Calculated properties

Cu2 In1 Sn4 in R3̄m by DFT (PBEsol) -> lowest Γ-point phonon frequency excluding acoustic modes (imaginary reported as negative) 54.12 cm-1
ordered In₀.₈Ga₀.₂P₀.₆Sb₀.₄ in R3m by MACE-MPA-0 (machine-learned potential) -> lowest Γ-point phonon frequency excluding acoustic modes (imaginary reported as negative) 28.71 cm-1
Cu2 Ti3 Zn1 in P4/mmm by PET-OMat-S (machine-learned potential) -> lowest Γ-point phonon frequency excluding acoustic modes (imaginary reported as negative) 100.9 cm-1
C1 Ge1 Si6 in R3m, uniaxial strain ε = +1.6% along [11̄00] by DFT (PBEsol) -> lowest Γ-point phonon frequency excluding acoustic modes (imaginary reported as negative) 82.52 cm-1
NaIBr2 in P63/mmc by MACE-MPA-0 (machine-learned potential) -> lowest Γ-point phonon frequency excluding acoustic modes (imaginary reported as negative) 14.89 cm-1
SrLi2S2 in I41/amd by SevenNet-0+D3(BJ) (machine-learned potential) -> lowest Γ-point phonon frequency excluding acoustic modes (imaginary reported as negative) -133.3 cm-1
Pt1 Se4 Sn1 in Imma by r2SCAN meta-GGA -> lowest Γ-point phonon frequency excluding acoustic modes (imaginary reported as negative) 59.95 cm-1, directionally averaged lattice thermal conductivity κ_L at 300 K 8.473 W/m-K, average lattice thermal conductivity of the isotopically pure crystal at 300 K 8.708 W/m-K
Mg1 Rh1 Zn1 in Imma by HSE06 hybrid DFT -> lowest Γ-point phonon frequency excluding acoustic modes (imaginary reported as negative) 39.46 cm-1
moncheite (platinum ditelluride), biaxially strained by -2.4% in the (0001) plane by SevenNet-0 (machine-learned potential) -> lowest Γ-point phonon frequency excluding acoustic modes (imaginary reported as negative) 86.16 cm-1
F2 O1 Te1 in Pca2₁ by r2SCAN+D3(BJ) -> lowest Γ-point phonon frequency excluding acoustic modes (imaginary reported as negative) 28.21 cm-1
alpha-cristobalite germanium(IV) oxide in P4₁2₁2 by DFT (PBEsol) -> lowest Γ-point phonon frequency excluding acoustic modes (imaginary reported as negative) 69.49 cm-1, κ_ph(300 K) perpendicular to the c axis 4.648 W/m-K; vs measured: GeO2 (P42/mnm): thermal conductivity = 52.9 W/(m K) (film, 1100 nm, along c, 300 K, time-domain thermoreflectance)
RuB (ruthenium monoboride) in P6̄m2, biaxially strained by +3.6% in the (112̄0) plane by DFT (PBEsol) -> lowest Γ-point phonon frequency excluding acoustic modes (imaginary reported as negative) 480.7 cm-1
Cu2 H1 P1 Te4 in P1 by SevenNet-0 (machine-learned potential) -> lowest Γ-point phonon frequency excluding acoustic modes (imaginary reported as negative) 37.96 cm-1
Rb₂ZnF₄ (rubidium tetrafluorozincate) in I4/mmm, lattice fixed to that of Rb₂CdF₄ by DFT (PBEsol) (remark: doubtful: two programs disagree under PBEsol) -> lowest Γ-point phonon frequency excluding acoustic modes (imaginary reported as negative) 32.70 cm-1
ordered Cd₀.₅Hg₀.₅S in R3m by HSE06 hybrid DFT -> lowest Γ-point phonon frequency excluding acoustic modes (imaginary reported as negative) 24.85 cm-1
C₁₈H₁₂N₆NiS₄ in P1̄, at a pressure of 1 GPa by SevenNet-l3i5+D3(BJ) (machine-learned potential) -> lowest Γ-point phonon frequency excluding acoustic modes (imaginary reported as negative) 48.05 cm-1